Simulation summary

cubic perovskite BaO$_3$Ti, at 8 gigapascals
functional: DFT-r2SCAN
cell volume per atom: 12 Å^3/atom
lab value: BaO3Ti (Pm-3m) at ambient pressure: volume = 12.89 Å³/atom (diffraction)

Pt$_3$Sc$_2$Ti (P4/mmm), (103) face
functional: DFT-r2SCAN
electron work function: 3.8 eV

YCrGeO5 (Pbam)
functional: DFT-HSE06
largest magnitude of the magnetisation integrated over one Cr-centred atomic sphere: 2.40 Bohr magnetons

gadolinite (Be$_2$FeO$_{10}$Si$_2$Y$_2$)
functional: r2SCAN+U
K/μ: 1.71
P-wave velocity V$_P$: 8.00 km/s
v$_t$: 4.58 km/s
average elastic wave velocity v$_m$: 5.09 km/s
Θ$_D$: 694 K
minimum lattice contribution to the thermal conductivity: 2.0 W/(m·K)